Simulation summary

With r2SCAN, we obtain for tin replacing indium (SnIn) (site 2 of 2) in indium aluminum arsenide (In$_{3}$AlAs$_{4}$) (R$\bar{3}$m) (on 1 of 12 sublattice sites) a lattice constant a of 3.943 Å, a lattice constant c of 38.86 Å, a mean distance from the doped site to its 6 nearest neighbours of 2.816 Å and a change in volume per atom of 0.129 %.
With HSE06, we obtain for iodine replacing chlorine (ICl) (next to 2 Cd and 2 Sr) in SrPbCdO$_{2}$Cl$_{2}$ (Cm) (on 1 of 8 sublattice sites) a lattice constant a of 12.30 Å, a lattice constant b of 3.941 Å, a lattice constant c of 7.673 Å, a mean distance from the doped site to its 4 nearest neighbours of 3.253 Å and a change in volume per atom of 3.332 %.
Calculations on Nb$_{2}$Mo$_{2}$CN$_{3}$ (P3m1) (uniaxial strain ε = -2.4% along [0001]) with r2SCAN yield a lattice constant a of 2.943 Å, a lattice constant c of 11.22 Å, a density of 8.518 g/cm³, a mean distance to the nearest neighbour of 2.176 Å, a shortest distance from N to its first shell of neighbours of 2.145 Å and a longest distance from N to its first shell of neighbours of 2.279 Å.
With HSE06, we obtain for NaYP2S6 (P-1) a lattice constant a of 6.974 Å, a lattice constant b of 7.188 Å and a lattice constant c of 9.174 Å.
Calculations on cadmium mercury zinc selenide (Cd$_{3}$HgZn$_{4}$Se$_{8}$) (R3m) (under an applied pressure of 6 GPa) with r2SCAN yield a lattice constant a of 4.032 Å, a lattice constant c of 80.66 Å, a density of 6.279 g/cm³, a mean distance to the nearest neighbour of 2.446 Å, a shortest distance from Cd to its first shell of neighbours of 2.554 Å and a longest distance from Cd to its first shell of neighbours of 2.569 Å.
Calculations on wurtzite magnesium selenide (P6$_{3}$mc) with r2SCAN yield a lattice constant a of 4.222 Å, a lattice constant c of 6.813 Å, a density of 3.261 g/cm³, a mean distance to the nearest neighbour of 2.574 Å, a shortest distance from Mg to its first shell of neighbours of 2.574 Å and a longest distance from Mg to its first shell of neighbours of 2.581 Å. As measured, MgSe (P63mc) has a = 4.145, c = 6.723 Å (hexagonal). As measured, MgSe (cubic) has a density of 4.2 g/cm³.
Calculations on Sr$_{2}$CuO$_{2}$Br$_{2}$ (I4/mmm) with r²SCAN+U+rVV10 yield a lattice constant a of 3.983 Å and a lattice constant c of 17.116 Å. In experiments on it, a = 3.991, c = 17.136 Å (single crystal, single-crystal X-ray diffraction).
With r2SCAN, we obtain for Cd$_{4}$Zn$_{3}$S$_{5}$Te$_{2}$ (R3m) (under an applied pressure of 4.5 GPa) a lattice constant a of 4.010 Å, a lattice constant c of 71.18 Å, a density of 5.335 g/cm³, a mean distance to the nearest neighbour of 2.433 Å, a shortest distance from Zn to its first shell of neighbours of 2.296 Å and a longest distance from Zn to its first shell of neighbours of 2.574 Å.
With r2SCAN, we obtain for aluminum replacing germanium (AlGe) (next to 3 Ge and 1 Sn) in Sn$_{5}$Ge$_{3}$Si$_{4}$ (P3m1) (on 1 of 9 sublattice sites) a lattice constant a of 4.186 Å, a lattice constant c of 21.07 Å, a mean distance from the doped site to its 4 nearest neighbours of 2.571 Å and a change in volume per atom of -0.283 %.
Calculations on rutile-type manganese(II) fluoride with HSEsol yield a lattice constant a of 4.841 Å and a lattice constant c of 3.276 Å. Experimentally, MnF2 (P42/mnm) has a = 4.87, c = 3.28 Å (rutile).
Calculations on sulfur replacing oxygen (SO) (site 2 of 2) in LiC$_{2}$HO$_{2}$ (P$\bar{1}$) (on 1 of 16 sublattice sites) with r2SCAN yield a lattice constant a of 3.414 Å, a lattice constant b of 5.033 Å, a lattice constant c of 7.508 Å, a mean distance from the doped site to its nearest neighbour of 1.710 Å and a change in volume per atom of 4.958 %.
With r2SCAN, we obtain for iridium replacing silicon (IrSi) in dihafnium silicide (I4/mcm) (on 1 of 8 sublattice sites) a lattice constant a of 6.534 Å, a lattice constant c of 5.228 Å, a mean distance from the doped site to its 10 nearest neighbours of 2.758 Å and a change in volume per atom of 0.748 %.
Calculations on yttrium aluminum chloride (YAlCl$_{6}$) (C2) ((001) in-plane biaxial strain of +2%) with HSE06+D3 yield a lattice constant a of 6.571 Å, a lattice constant b of 11.39 Å, a lattice constant c of 6.382 Å, a density of 2.437 g/cm³, a mean distance to the nearest neighbour of 2.378 Å and a shortest distance from Cl to its first shell of neighbours of 2.330 Å.
With PBEsol, we obtain for the Ti-Fe-Al compound TiFe$_{2}$Al (Fm$\bar{3}$m) a lattice constant a of 5.755 Å, a density of 6.500 g/cm³, a mean distance to the nearest neighbour of 2.492 Å and a mean distance from Ti to its 8 nearest neighbours of 2.492 Å. In experiments on TiFe2Al (Fm-3m), a = 5.878 Å (X-ray diffraction).
Calculations on BaPtAl6 (P4/mmm) with r2SCAN yield a lattice constant a of 4.399 Å, a lattice constant c of 8.528 Å, a density of 4.975 g/cm³, a mean distance to the nearest neighbour of 2.708 Å and a mean distance from Ba to its 16 nearest neighbours of 3.510 Å.
Calculations on strontium chromium oxide (Sr$_{3}$Cr$_{2}$O$_{8}$) (R$\bar{3}$m) with BLYP yield a lattice constant a of 5.717 Å and a lattice constant c of 20.377 Å. When it is measured, a = 5.562, c = 20.221 Å (diffraction).